{"formula": "BaTeO3", "sg": "R3m, No. 160", "xc": "r2SCAN meta-GGA", "electron band mass [m₀]": 0.48}
{"formula": "Ir2RhPt", "sg": "P4mm", "xc": "r2SCAN meta-GGA", "(ρλ)_avg over directions [10⁻¹⁶ Ω m²]": 4.916, "in-plane ρλ product [10⁻¹⁶ Ω m²]": 4.341, "c-axis resistivity scaling figure of merit (ρ0λ) [10⁻¹⁶ Ω m²]": 6.688, "Poisson's ratio (Hill)": 0.275, "polycrystalline longitudinal sound velocity [km/s]": 5.265, "S-wave velocity of the polycrystalline material [km/s]": 2.933}
{"formula": "IrSnSe", "sg": "P21/c, No. 14", "xc": "HSE06 hybrid DFT", "calculated lowest direct bandgap [eV]": 1.37}
{"formula": "Hf2ZrCN2", "sg": "P-3m1", "xc": "RPBE", "remark": "doubtful: it includes the strain energy of another functional's geometry", "ΔHf [eV/atom]": -1.52}
{"formula": "TaTiCN", "sg": "P3m1, No. 156", "xc": "WC", "density of electronic states g(E) within roughly 0.2 eV on either side of the Fermi level [states/eV per atom]": 0.270, "Fermi-surface average of vF [10⁵ m/s]": 4.365}
{"formula": "In3Sr", "sg": "P63/mmc, No. 194", "xc": "r2SCAN meta-GGA", "mean atomic volume [Å^3/atom]": 28.9}
{"formula": "Ni16Mn7Si6", "sg": "Fm-3m, No. 225", "xc": "r2SCAN+rVV10", "mean atomic volume [Å^3/atom]": 11.7}
{"formula": "alpha-Zn2BaAs2", "sg": "Pnma, No. 62", "xc": "r2SCAN+D3", "mean atomic volume [Å^3/atom]": 22.7, "experimental value": "volume = 23.19 Å³/atom (diffraction)"}
{"formula": "Na2TeO3", "sg": "Cc, No. 9", "xc": "r2SCAN meta-GGA", "static dielectric constant": 7.9}
{"formula": "NiH", "sg": "Fm-3m", "xc": "r2SCAN meta-GGA", "ρ [g/cc]": 7.96, "cohesion energy [eV/atom]": 3.50, "electronic DOS g(EF) [per eV per atom]": 0.37}
{"formula": "SnIn4ZnN6", "sg": "Cm, No. 8", "xc": "optB88-vdW", "calculated band gap [eV]": 0.00}
{"formula": "SnPd2Li", "sg": "Fm-3m, No. 225", "xc": "AM05", "density of electronic states g(E) within roughly 0.4 eV on either side of the Fermi level [states/eV per atom]": 0.422}
{"formula": "SnAuLi2", "sg": "F-43m, No. 216", "case": "under an applied pressure of 8 GPa", "xc": "PET-OMAD-S (machine-learned potential)", "remark": "without LO-TO splitting", "highest optical phonon frequency at Γ [1/cm]": 395}
{"formula": "tetragonal ZrO2", "xc": "DFT (PBE)", "remark": "doubtful", "mh* (harmonic average over directions) [m₀]": 1.478}
{"formula": "IrKO3", "sg": "Pm-3m, No. 221", "xc": "r2SCAN meta-GGA", "minimum principal-axis plasma energy ħω_p,min [eV]": 4.63, "solar absorptance of a flat surface [%]": 49, "daylight transmission through a film of thickness 20 nm [%]": 23}
{"formula": "Al4GeO8", "sg": "C2/m, No. 12", "xc": "HSE06 hybrid DFT", "total magnetic moment per atom [μ_B/atom]": 0.00}